Computed values

GGA-PBEsol gives YC6 in Pm-3m (remark: without LO-TO splitting) a top zone-centre optical mode of 1570 1/cm.
r2SCAN meta-GGA predicts that Sr2NaBrO6 in C2/m has an energy relative to the most stable decomposition products of 72 meV/atom.
r2SCAN meta-GGA predicts that WMnN2 in Pbcm has a theoretical min. direct gap of 0.71 eV.
r2SCAN meta-GGA predicts that In2YbTe3 in I4/mmm has a volume per atom of 31.3 A^3/atom.
PBE+SOC predicts that InCuAu in F-43m (remark: doubtful: it includes the strain energy of another functional's geometry) has a ΔHf of 0.00 eV atom⁻¹.
r2SCAN meta-GGA gives LuInO3 in R3c a net spin moment of 0.00 μ_B/atom.
GGA-PBEsol predicts that SnSi2 in I-4m2 has a volume per atom of 24.4 A^3/atom.
the Hubbard-I limit (on PBEsol, with multiplets scaled to measurement) gives LaYbAlO4 in I4mm a Hubbard-I f-ion valence of 2.
GGA-PBE predicts that InPtCe in P-62m has a volume per atom of 23.0 A^3/atom.
GGA-PBE predicts that SrLi4As2 in R-3m has a ρ of 3.25 g/cm3, an energy relative to the most stable decomposition products of -13 meV/atom and a cohesive energy of 2.87 eV atom⁻¹.
HSEsol predicts that the AlBN2(11-20) surface in P3m1 (film thickness 7.1 Å) has a surface ionization potential of 5.82 eV.
MACE-MPA-0 (machine-learned potential) gives wurtzite SiC (+0.8% isotropic strain within the (11-20) plane) an E_strained − E_unstrained of 2.210 meV/atom and a mean in-plane stress σ∥ (positive = tensile) of 4.131 GPa.
MACE-MPA-0 (machine-learned potential) predicts that FeRuBi2O6 in R3 (+1% isotropic strain within the (0001) plane) has a volume per atom of 13.2 A^3/atom.
r2SCAN meta-GGA gives vacancy-ordered double perovskite Rb2ZrCl6 in Fm-3m a theoretical minimum direct band gap of 4.021 eV.
an optimally tuned hybrid with spin-orbit coupling gives Sr-hardystonite (ZnSr2Si2O7) a theoretical Eg of 7.55 eV.
r2SCAN meta-GGA gives NaNb3O8 in Cm a theoretical min. direct gap of 3.31 eV.
DD-RSH-CAM with spin-orbit coupling predicts that In2SiCl6 in Fm-3m has a theoretical Eg of 3.70 eV.
r²SCAN+D4 predicts that a two-dimensional (2D) nanosheet of In6TeSSe4 in Cm (2L) (remark: doubtful) has a surface ionization potential of 5.70 eV.
r2SCAN meta-GGA predicts that ordered HfS0.25Se1.75 in P3m1 has a theoretical minimum direct band gap of 1.544 eV.
r2SCAN meta-GGA gives NiRe2Ti3 in P-3m1 (remark: the magnetic order is undecided) a max. atomic moment of 0.24 μB, a magnetization of 0.03 T, an abs(P(EF)) of 45 % and an energy advantage of parallel spin alignment over the best alternative arrangement of 0.5 meV per magnetic atom.
GGA-PBEsol predicts that ordered Mg0.5Cd0.5Ag in Fm-3m has a bulk modulus B of 86 GPa.
HSE06 hybrid DFT gives PbV3O6(PO4) in Pna21 a max. atomic moment of 0.74 μB, a magnetization of 0.11 T and an energy advantage of parallel spin alignment over the best alternative arrangement of 0.0 meV per magnetic atom.
GGA-PBEsol gives wurtzite CdTe (3 GPa) a bulk modulus B of 55 GPa. As measured, CdTe (cubic, F-43m) at ambient pressure has a bulk modulus of 42.4 GPa (298 K).
r²SCAN+rVV10 predicts that ThC7 in C2/m has an exfoliation energy per unit area of 32.6 meV/Å^2.